Values from experiment

Task: give the experimental result for HoPdAl (Pnma, 12 atoms per cell, 295 K, XRD).
Answer: cell volume 233.1 Å³

Q: What cell volume has been measured for UO2 (fluorite, Fm-3m, Z = 4)?
A: 162.5 Å³.

Task: give the experimental result for PrAu2Si2 (I4/mmm, 10 atoms per cell, 1.5 K, neutron powder diffraction).
Answer: cell volume 187.9 Å³

Q: What cell volume has been measured for ZrRh3 (Cu3Au type, Pm-3m, 4 atoms per cell)?
A: 60.56 Å³.

Task: give the experimental result for MgV2O4 (Fd-3m, Z = 8, diffraction).
Answer: cell volume 596.9 Å³

Task: give the experimental result for BaSnH6O6 (P21/c, Z = 4, 293 K, diffraction).
Answer: cell volume 578.8 Å³

Q: What cell volume has been measured for BaCu8P4 (I4/m, 26 atoms per cell)?
A: 402.8 Å³.

Q: What cell volume has been measured for Cu3SbS4 (I-42m, Z = 2, diffraction)?
A: 312.8 Å³.

Task: give the experimental result for Ba2YCu3O7 (Pmmm, 13 atoms per cell, diffraction).
Answer: cell volume 172.1 Å³

Q: What cell volume has been measured for Co9S8 (pentlandite type, cubic, Fm-3m, Z = 4)?
A: 979.7 Å³.

Task: give the experimental result for Nb3Pt (Pm-3n, Z = 2, diffraction).
Answer: cell volume 135.7 Å³

Q: What cell volume has been measured for Ga4Bi2O9 (Pbam, 30 atoms per cell, diffraction)?
A: 390.1 Å³.

Q: What cell volume has been measured for C6H6 (Pbca, 48 atoms per cell, 150 K, X-ray diffraction)?
A: 494.3 Å³.

Q: What cell volume has been measured for CeCuGe (P63/mmc, Z = 2, polycrystal, powder X-ray diffraction)?
A: 127.7 Å³.

Q: What cell volume has been measured for FeCO3 (siderite, R-3c, hexagonal axes, 30 atoms per cell)?
A: 292.6 Å³.

Q: What cell volume has been measured for Co(OH)2 (CdI2 type, P-3m1, Z = 1)?
A: 40.64 Å³.

Q: What cell volume has been measured for Mn3ZnN (Pm-3m, 5 atoms per cell, diffraction)?
A: 59.41 Å³.

Task: give the experimental result for K2PtCl6 (Fm-3m, Z = 4, 98 K, diffraction).
Answer: cell volume 906.5 Å³

Q: What cell volume has been measured for TbPO4 (xenotime, I41/amd, 24 atoms per cell, single crystal, single-crystal X-ray diffraction)?
A: 291.2 Å³.

Q: What cell volume has been measured for Mg3Ni20P6 (C6Cr23 type, Fm-3m, Z = 4)?
A: 1372 Å³.

Q: What cell volume has been measured for HgSe (tiemannite, F-43m, Z = 4)?
A: 223.5 Å³.

Task: give the experimental result for CdHg(SCN)4 (I-4, 28 atoms per cell, single crystal, X-ray diffraction).
Answer: cell volume 561.1 Å³

Q: What cell volume has been measured for CuBr (γ, cubic, F-43m, Z = 4)?
A: 184.2 Å³.

Task: give the experimental result for C8H4O6U (C2/c, Z = 4, 293 K, diffraction).
Answer: cell volume 896.5 Å³

Q: What cell volume has been measured for Yb3Pt4 (R-3, hexagonal axes, 42 atoms per cell, diffraction)?
A: 809.7 Å³.

Q: What cell volume has been measured for HgBa2CuO4 (P4/mmm, Z = 1, polycrystal, X-ray powder diffraction)?
A: 142.2 Å³.

Task: give the experimental result for NbMoN (P4/nmm, 6 atoms per cell).
Answer: cell volume 74.71 Å³

Q: What cell volume has been measured for C4H8BaO7 (P-1, 40 atoms per cell, 100 K, diffraction)?
A: 397 Å³.

Task: give the experimental result for MgTiO3 (R-3, hexagonal axes, Z = 6, diffraction).
Answer: cell volume 307.6 Å³

Q: What cell volume has been measured for C13H8Br2O (Ccc2, Z = 4, 293 K, diffraction)?
A: 1197 Å³.

Task: give the experimental result for MnFe2O4 (spinel, Fd-3m, 56 atoms per cell, coexisting with wustite, quenched from 1000 C).
Answer: cell volume 617.4 Å³

Task: give the experimental result for C9H8NO3 (P-1, 42 atoms per cell, 100 K, diffraction).
Answer: cell volume 407.2 Å³